Crystal  Symmetry  System  Theory  Remark  Result  observed
amorphous Si81Al10B9 oxynitride with 75% N  -  -  r2SCAN+rVV10  a learned potential made the glass  constant-volume specific heat (harmonic approximation, 100 K) 0.174 kJ/(kg K); constant-volume specific heat (harmonic approximation, 150 K) 0.329 kJ/(kg K); constant-volume specific heat (harmonic approximation, 200 K) 0.474 kJ/(kg K); constant-volume specific heat (harmonic approximation, 250 K) 0.601 kJ/(kg K); constant-volume specific heat (harmonic approximation, 300 K) 0.708 kJ/(kg K); constant-volume specific heat (harmonic approximation, 400 K) 0.871 kJ/(kg K)  -
orthorhombic Ni2Ge  -  -  DFT (r2SCAN)  -  single-crystal elastic constant C44 39.9 GPa; single-crystal elastic constant C55 43.6 GPa; single-crystal elastic constant C66 44.0 GPa  -
orthorhombic CsAg2Br2Cl  Ama2  -  DFT (r2SCAN)  -  calculated density 4.503 g/cm3; mean nearest-neighbor separation 2.815 Å; cell length a 5.793 Å; b lattice parameter 13.54 Å; cell parameter along the c axis 10.23 Å; average distance d_avg from Br to the 2 nearest atoms 2.738 Å  -
orthorhombic AuAlSSe  I212121  -  r2SCAN+D3(BJ)-ATM+SOC  doubtful: it includes the strain energy of another functional's geometry  enthalpy of formation -0.6 eV atom⁻¹  -
orthorhombic CsErCdTe3  Cmcm  In(Cd), growth conditions giving the lowest defect formation energy  r2SCAN+rVV10 with HSE06 band edges  -  defect formation energy of the +1 charge state for E_F at the valence band edge -0.73 eV; defect formation energy of the -1 charge state for E_F at the valence band edge 2.57 eV  -
monoclinic C4H12Cl3CuN2  C2/c  -  r2SCAN+rVV10 shifted to the HSE06 gap  -  photon energy hν at the 1 per micron onset of direct absorption 4.87 eV; calculated optical absorption onset relative to E_g 0.15 eV; photon energy hν at the 10 per micron onset of direct absorption 6.58 eV; direct absorption coefficient at 589 nm 0.00 per μm; η_max of an ideal 0.5 μm thick solar cell (direct transitions only) 0.0 %  -
La3As2O7Cl  P42/mnm  -  DFT (r2SCAN)  has imaginary modes; without LO-TO splitting  highest Γ-point phonon frequency 798 cm⁻¹  -
orthorhombic PdSeS  P212121  -  r2SCAN+rVV10  -  volume 21 Å³/atom  -
MnNb17O18  Pmmm  (001) surface  DFT (r2SCAN)  -  surface energy γ 1.2 J/m²  -
1T-CrS2  -  -  hybrid DFT (HSE06)  -  calculated bandgap 0.0 eV  -
monoclinic Sn4Se3S2  C2/m  -  r2SCAN+rVV10  -  modulus of rigidity (G) 13.9 GPa; Young's modulus (Y) 37.4 GPa; ν 0.35; calculated density 5.42 g/cm3; bulk modulus B 37.6 GPa; A^U 5.1  -
tetragonal Hf2ZrCN2  I4/mmm  -  SCAN  -  calculated bandgap 0.0 eV  -
TiWCoCu  Pmmm  -1% uniaxial strain along [001]  optB88-vdW  -  electronic density of states near the Fermi level (within about 0.2 eV) 0.924 states/eV per atom; mean magnitude of the group velocity on the Fermi surface 3.637 10⁵ m/s  -
MnCu3  I4/mmm  -  DFT (r2SCAN)  -  single-crystal elastic constant C11 177 GPa; single-crystal elastic constant C12 116 GPa; single-crystal elastic constant C13 112 GPa; single-crystal elastic constant C33 181 GPa; single-crystal elastic constant C44 96.3 GPa; single-crystal elastic constant C66 86.3 GPa  -
tetragonal TiNbRu2  P4/mmm  neutral Ti(Nb), relative to the pure elements, supercell of 32 atoms  DFT (r2SCAN)  -  ΔE_f -1.3 eV  -
tetragonal SrNbNO2  P4mm  -  hybrid DFT (HSE06)  -  calculated direct gap E_g,dir 3.516 eV; energy relative to the Ima2 phase 16.96 meV/atom  SrNbNO2 (perovskite, I4/mcm): band gap = 1.8 eV (powder, UV-vis diffuse reflectance spectroscopy)